DFT results

BP:Be ([Be] = 10^19.6 cm⁻³, growth temperature 1100 °C, anion share 0.5) by r2SCAN (remark: in holes, at the solubility limit) => log10 of the doping limit per cubic centimeter 19.13
intermetallic CoNiSn2 (P4/mmm) by DFT (LDA) => N(E) within ~0.2 eV of EF 0.641 states/eV per atom, mean Fermi speed 3.851 10⁵ m/s
B2 PdBe (Pm-3m) by DFT-r2SCAN => mean atomic volume 11 Å³ per atom; vs lab value: volume 11.13 Å³/atom (diffraction)
intermetallic Li2AgAl (F-43m) by PET-OMAD-S (machine-learned potential) => mean atomic volume 15 Å³ per atom; vs lab value: volume 16.00 Å³/atom (diffraction)
CsCuHg2Se3 (cesium copper mercury selenide) (P4_2/mmc) by DFT-HSE06 => mean atomic volume 29 Å³ per atom
In2AlPAs2 (Cm) by PBE+D3(BJ) (remark: doubtful: it includes the strain energy of another functional's geometry) => E_f -0.3 eV per atom
Pb2MgReO6 (lead magnesium rhenium oxide) (Fm-3m) by DFT-r2SCAN => mean atomic volume 13 Å³ per atom
K3GeClF6 (P6_3mc) by DD-r2SCANH with spin-orbit coupling => energy by which the lowest direct gap exceeds the band gap with the DD-r2SCANH functional 0.00 eV
LiGa2Ge (lithium gallium germanide) (Fm-3m) by SCAN => N(E) within ~0.2 eV of EF 0.573 states/eV per atom
Ba(ClO4)2 (C2/m) by DFT-HSE06 => calculated Eg^dir 7.48 eV
PtTe2 (platinum telluride), 2D form by HSE06@PBE => ionization potential (IP) 4.9 eV
InP (indium phosphide), +2% [111] uniaxial strain, lateral dimensions fixed by DFT-PBEsol => min. optical phonon freq. at Γ (imag. as negative) 285.4 1/cm
LaTaSiO6 (P312) by an optimally tuned hybrid with spin-orbit coupling => calculated bandgap 6.2 eV
intermetallic LiAl3 (Pm-3m), fixed RhAl3 cell by DFT-PBEsol => N(E) within ~0.2 eV of EF 0.298 states/eV per atom, mean Fermi speed 11.79 10⁵ m/s
SrTeS3 (P2_12_12_1), temperature: 300 by Boltzmann equation in PET-MAD, on a structure that the potential relaxed and DFT didn't => direction-averaged lattice thermal conductivity at 300 K from the phonon BTE with a machine-learning interatomic potential 0.43 W/mK, BTE-calculated κ_latt in the direction of easiest heat flow at 300 K (ML interatomic potential) 0.50 W/mK, min. principal κL (300 K, BTE, MLIP) 0.37 W/mK, lattice thermal conductivity anisotropy ratio κ_max/κ_min at 300 K (BTE, machine-learned potential) 1.35, average isotopically pure lattice thermal conductivity at 300 K (BTE, machine-learning potential) 0.44 W/mK, average fractional linewidth Γ/ω at T = 300 K from the phonon BTE with an ML potential 6.1 %
K2PdCl4 (potassium palladium chloride) (P4/mmm) by an independent-particle absorption spectrum (r2SCAN+rVV10, shifted to HSE06's gap) => birefringence Δn at 589 nm 0.229, 589 nm refractive index 1.77, calculated blueshift of the optical absorption onset from the electronic band gap 1.49 eV; vs lab value: refractive index 1.71 (at 589 nm, in the basal plane)
TiCoIr2 (P4mm) by DFT-PBEsol => min. optical phonon freq. at Γ (imag. as negative) 112.5 1/cm
Re2C (rhenium carbide) (P6_3/mmc) by DFT-r2SCAN => mass density 18.48 g cm⁻³, cohesive energy 7.65 eV per atom, N(EF) 0.24 per eV per atom
intermetallic Zr3Be5Zn (R32) by DFT-r2SCAN => mass density 4.98 g cm⁻³, cohesive energy 4.37 eV per atom, N(EF) 0.573 per eV per atom
SnI2 (tin iodide) (C2/m) by r2SCAN+rVV10 => E_f -0.5 eV per atom; vs lab value: formation enthalpy -143.5 kJ/mol, or -0.4958 eV/atom (298 K)
intermetallic WIr2Al (P4/mmm) by DFT-PBEsol => min. optical phonon freq. at Γ (imag. as negative) 113.9 1/cm, ρab (phonon-limited, 300 K) 6.577 μΩ·cm, phonon-limited resistivity along the c axis at 300 K 4.626 μΩ·cm, electron-phonon coupling strength λ 0.197, electronic MFP λe (T = 300 K) 30.36 nm
CsIBr2 (Cmcm) by r2SCAN+rVV10 => net spin moment 0.0 μB/atom
T2-MgAl2C2 (P-3m1), +1.6% biaxial strain in the (11-20) plane, other dimensions held by DFT-PBEsol => total energy per atom referenced to zero strain 5.586 meV/atom, average in-plane stress (tensile positive) 4.954 GPa
PbZrO3 (Pnma) by G0W0 with spin-orbit coupling => calculated bandgap 3.7 eV